Calculated properties

- CdSnO3 (cadmium metastannate) (space group R3c), (11-20) facet, 5.5 Å thick: HISS+SOC computed direct gap E_g,dir 3.233 eV; vs lab value: bulk CdSnO3 (Pnma): optical gap 3.0 eV (at an unstated temperature)
- Ag3Cs2NaRb2S4 (space group Fmm2): AM05 computed direct gap E_g,dir 1.104 eV
- MgPb3Se6Sn2 (space group P3m1), [11-20], [1-100] shear strain component = +1.8%: HISS computed direct gap E_g,dir 0.480 eV, strain energy per atom 0.730 meV per atom, shear stress 0.492 GPa
- N2OZr2 (space group I4/mmm), biaxially strained by +0.8% in the (001) plane: LDA computed direct gap E_g,dir 1.787 eV
- InGaS2 (space group P3m1): HSEsol computed direct gap E_g,dir 1.945 eV, harmonic mean of the directional hole effective masses 0.456 m_e
- CsTe2Y (space group P-3m1): AM05 computed direct gap E_g,dir 1.529 eV
- Th3P4-type hafnium(IV) nitride, +3% [110] uniaxial strain: HSE06 computed direct gap E_g,dir 1.949 eV; vs lab value: unstrained Hf3N4 (I-43d): band gap 1.8 eV (at an unstated temperature, by x-ray absorption and emission)
- F7K3Mg2 (space group I4/mmm): PBEsol computed direct gap E_g,dir 6.933 eV
- AlBGa4N6 (space group R3), +2% [0001] uniaxial strain: DD-r2SCANH computed direct gap E_g,dir 4.438 eV
- In3GaAl2N6 (space group P3m1), -2.4% biaxial strain in the (0001) plane: HSE06 computed direct gap E_g,dir 1.480 eV, strain energy per atom 16.32 meV per atom, average in-plane stress (σ_xx + σ_yy)/2 (tensile > 0) -8.654 GPa
- BaCaMoO6Sr (space group F-43m): MVS computed direct gap E_g,dir 2.699 eV
- PdS2Cl6 (space group P-1), at 1 GPa: LAK computed direct gap E_g,dir 1.958 eV
- B5PAs3Sb (space group R3m), +2% biaxial strain in the (10-10) plane: PBEsol (remark: doubtful: the gap is so narrow that the bands may be crossed or inverted) computed direct gap E_g,dir 1.257 eV
- AgPO3 (space group C2/m), on the lattice of AgAsO3: r2SCAN50 computed direct gap E_g,dir 5.526 eV
- Cl2Se2Zr (space group C2/m): HSE12 computed direct gap E_g,dir 2.277 eV
- Br6PbRbTl (space group P312), biaxially strained by -0.75% in the (11-20) plane: GW (G0W0@r2SCAN) computed direct gap E_g,dir 3.679 eV
- Ca2S2Se2Zr (space group I4/mmm): N12-SX computed direct gap E_g,dir 0.962 eV
- HgZn2Te3 (space group C2): r2SCANh computed direct gap E_g,dir 1.539 eV
- ordered CdS0.5Se0.5 (space group P-4m2), biaxially strained by +3% in the (110) plane: r2SCAN computed direct gap E_g,dir 1.049 eV
- WSTe (space group R3m): RS-DDH computed direct gap E_g,dir 1.911 eV
- AuRhS2 (space group R-3m): rev-vdW-DF2 computed direct gap E_g,dir 1.058 eV
- ordered NaIn0.5Ga0.5H2 (space group Amm2): r2SCAN+D4 computed direct gap E_g,dir 1.216 eV
- ordered Mg0.5Cd0.25Hg0.25Se (space group Pm), biaxially strained by +0.5% in the (100) plane: DD-RSH-CAM computed direct gap E_g,dir 2.302 eV
- stannite-type Cu2HgSe4Sn: HISS computed direct gap E_g,dir 0.825 eV; vs lab value: band gap 0.17 eV (tetragonal)